First-principles data

CuGaSeTe (Cc), selenium vacancy, in the growth that favours it most
functional: r²SCAN+rVV10 with HSE06 band edges
formation energy with the Fermi level at midgap: 1.97 eV

Au10LaPt2 (Fmmm)
functional: r²SCAN
closest Pt–Au contact distance: 2.73 Å
dNN(Au–Au): 2.76 Å
closest La–Au contact distance: 3.19 Å

PdSn(BO3)2 (P-1)
functional: r²SCAN
calculated minimum vertical gap between the valence and conduction bands: 1.42 eV
calculated band gap with SOC: 1.36 eV

zirconium disulfide (R-3m), +3% biaxial strain in the (0001) plane
functional: SG4
calculated Eg: 0.81 eV
experiment: unstrained ZrS2 (P-3m1): band gap 1.82 eV

Ta5W (Cmmm)
functional: PET-OMat-S (machine-learned potential)
atomic volume: 17.9 Å3/atom

Cu2Te4W (I-42m)
functional: r²SCAN+rVV10
ρ: 7.01 g/cc
E_compound − E_competing phases: 34 meV atom⁻¹
cohesive energy Ec: 3.87 eV atom⁻¹

F5Hg2Po (P41212)
functional: r²SCAN+rVV10
ρ: 8.07 g/cc
E_compound − E_competing phases: 104 meV atom⁻¹
cohesive energy Ec: 2.75 eV atom⁻¹
DOS(EF): 0.05 per eV per atom

cesium dichloroiodide (R-3m), free holes
functional: HSE06 + SOC
(S²σ/τ)_max at T = 300 K: 18 ×10¹⁰ W/(m K² s)
(S²σ/τ)_max at T = 600 K: 31 ×10¹⁰ W/(m K² s)
(S²σ/τ)_max at T = 900 K: 37 ×10¹⁰ W/(m K² s)

SrNiRhAs2 (P4/nmm)
functional: r²SCAN
atomic volume: 17.7 Å3/atom

GeSi2Sr2 (C2/m)
functional: r²SCAN
450 nm reflectance: 42 %
550 nm reflectance: 42 %
633 nm reflectance: 40 %
650 nm reflectance: 41 %

RbGdTeSe (R3m)
functional: r²SCAN+rVV10
CBM effective mass: 0.66 m_e

AuBa2Bi (Fm-3m)
functional: evGW0 from r²SCAN
lowest direct quasiparticle bandgap at the evGW₀ level: 1.44 eV

CuAu(101) on SiO2(100) (rutile structure)
functional: r²SCAN+rVV10 with HSE06 band edges
φBn: 2.49 eV

C10H18CaO5 (P-1)
functional: r²SCAN+rVV10
incompressibility: 24 GPa

K2S2 (P-62m)
functional: r²SCAN and r²SCAN+rVV10
remark: signs depend on the cell's orientation
ionic Pockels coefficient r11: -0.07 pm/V

Br10RhTb6 (P-1)
functional: r²SCAN+rVV10
elastic constant C24: 0.5 GPa
elastic constant C25: -1.0 GPa
elastic constant C26: -7.4 GPa
elastic constant C34: -9.6 GPa
elastic constant C35: -6.1 GPa
elastic constant C36: 0.8 GPa

gallium selenide (0001) (P63/mmc) on SrZn2As2(0001) (P-3m1)
functional: r²SCAN+rVV10 with HSE06 band edges
ΔEv (GaSe relative to SrZn2As2): -0.941 eV
ΔEc (GaSe relative to SrZn2As2): -0.235 eV

SrGaH4I (C2/m)
functional: r²SCAN
CBM effective mass: 0.78 m_e

AlCo3Sc2 (R-3m)
functional: TM
calculated Eg: 0.00 eV

Ca3O12Te2Zn3 garnet
functional: r²SCANh
calculated minimum vertical gap between the valence and conduction bands: 4.06 eV
ρ: 5.13 g/cc
E_compound − E_competing phases: -59 meV atom⁻¹

As2Cs4Ni (R-3m)
functional: r²SCAN+rVV10 shifted to the HSE06 gap
n(0): 2.30
electronic contribution to the dielectric constant: 5.30
optical constant n at 589 nm: 3.30
static electronic birefringence: 0.558
589 nm birefringence: 2.895
direct absorption edge (α = 1 μm⁻¹): 1.80 eV

β-bismuth triborate
functional: r²SCAN
incompressibility: 96 GPa
experiment: BiB3O6 (C2): bulk modulus 38 GPa (high-pressure powder XRD)

Ba3OZn (Pm-3m), on the lattice of Ca3ZnO
functional: r²SCAN
avg. NN distance rNN: 2.601 Å
mean bond length between the Ba site and its 2 nearest neighbours: 2.402 Å

SrMg2Pd (R3m)
functional: r²SCAN
atomic volume: 27.1 Å3/atom

Mn2AlCr3S8 (R-3m)
functional: r²SCAN
electron effective mass in the ab plane: 1.4 m_e
c-axis electron effective mass: 45 m_e

amorphous Al0.7Tm0.3O1.5 in contact with monolayer tungsten diselenide
functional: dielectric-dependent PBE0
remark: a learned potential made the glass; this method failed its lab check; 4f levels left out
calculated gate dielectric bandgap: 6.552 eV

Cr6Ir5Rh (Immm)
functional: r²SCAN
density of states at the Fermi level with spin-orbit coupling: 1.25 per eV per atom
cohesive energy per atom with spin-orbit coupling (SOC): 5.07 eV atom⁻¹

KTlPbSe2 (C2/m)
functional: r²SCAN+rVV10
Vzz at the K nucleus: 0.94 ×10²¹ V/m²
(Vxx − Vyy)/Vzz at the K site: 0.33
absolute value of the nuclear quadrupole coupling constant of potassium: 1.38 MHz
highest NQR transition frequency for K: 0.701 MHz
Vzz at the Tl nucleus: -26.6 ×10²¹ V/m²
(Vxx − Vyy)/Vzz at the Tl site: 0.24

Br6K2Ra (P-1)
functional: r²SCAN+rVV10
electron effective mass at 19° from [1−10]: 2.3 m_e
electron effective mass at 12° from [110]: 14 m_e
electron effective mass at 5° from c*: 44 m_e

Fe2P-type GePd2
functional: r²SCAN + SOC
remark: The undoped crystal's own electrons and holes change the coefficient by 10 μV/K or more up to 10²¹ per cm³ at 300 K, up to 10²¹ at 600 K and up to 10²¹ at 900 K, and the second set's often at heavier doping and lower temperature too. Those values hang on the overlap, and on giving electrons and holes the same relaxation time. HSE06 gives these bands no gap
thermoelectric power of the undoped crystal at 300 K with density-of-states scattering: -4 uV/K
thermoelectric power of the undoped crystal at 600 K with density-of-states scattering: -8 uV/K
thermoelectric power of the undoped crystal at 900 K with density-of-states scattering: -12 uV/K

Ir2MnZn (Fm-3m)
functional: r²SCAN
unscreened Drude ħω_p: 4.20 eV
lowest plasmon energy: 20.87 eV
fraction of incident sunlight absorbed by an opaque specimen: 41 %
luminous transmittance T_lum for a 10 nm thin film: 17 %
avg. Im ε_inter for λ from 800 to 2500 nm: 33

yttrium hexaboride (Pm-3m)
functional: HSE12s
calculated Eg: 0.00 eV